First-principles data

| compound | symmetry | observed | method | atomic volume [Å³ per atom] |
|---|---|---|---|---|
| scheelite-type YVO4 | I41/a | YVO4 (I41/amd): volume = 13.28 Å³/atom (diffraction) | r2SCAN meta-GGA | 12 |
| La3Si3Sb | P4/mmm, #123 | - | r2SCAN meta-GGA | 30 |